At the HSE06 with spin-orbit coupling level, Nowotny–Juza lithium zinc phosphide (on the r2SCAN structure) shows a calculated E_gap of 1.9 eV. Experimentally, it has a band gap of 2.04 eV (optical measurement at room temperature).